Computed values

* W₂ZrS₅Te (P3m1, trigonal): rVV10 cell volume per atom 21.1 A^3/atom
* NdMnGe (P4/nmm): PBEsol (remark: not the ground state) cell volume per atom 19.0 A^3/atom
* YBiSeS₂ (R3m, rhombohedral): rev-vdW-DF2 cell volume per atom 26.3 A^3/atom
* Ag₂CdO₄ (I4₁/a, tetragonal): r2SCAN+U cell volume per atom 12.4 A^3/atom
* Cd₂HfAlPd₄ (P4/nmm, tetragonal), superlattice with 2/2 periodicity: HSE06 cell volume per atom 16.6 A^3/atom
* SrAg2Al5 (Immm): r2SCAN cell volume per atom 19.8 A^3/atom
* NiPt (Pmma, orthorhombic), 9 GPa: r2SCAN cell volume per atom 12.7 A^3/atom
* LiZr₁₅N₁₆ (Im3̄m, cubic), treated as non-magnetic: r2SCAN cell volume per atom 11.9 A^3/atom
* Ba₂Pd₆PtP (C2/m, monoclinic): r2SCAN cell volume per atom 21.2 A^3/atom
* C₁₄H₁₂O₂Se (C2/c, monoclinic): r2SCAN+rVV10 cell volume per atom 9.7 A^3/atom
* BrF₃ (Cmc2₁, orthorhombic): r2SCAN+rVV10 cell volume per atom 14.9 A^3/atom; vs experiment: volume = 16.07 Å³/atom (diffraction)
* In₂NSb (Pmc2₁, orthorhombic): PBEsol+D3(BJ) cell volume per atom 22.8 A^3/atom
* Ni₂ZnGe₃ (R3m, rhombohedral): r2SCAN cell volume per atom 14.8 A^3/atom
* Ru2CoAl3 (P4/mmm): LDA cell volume per atom 12.4 A^3/atom
* Sb₆Te₁₃ (P3̄m1, trigonal): r2SCAN+rVV10 cell volume per atom 33.2 A^3/atom
* Co₂AlSi (Fm3̄m, cubic), treated as non-magnetic: LDA cell volume per atom 10.5 A^3/atom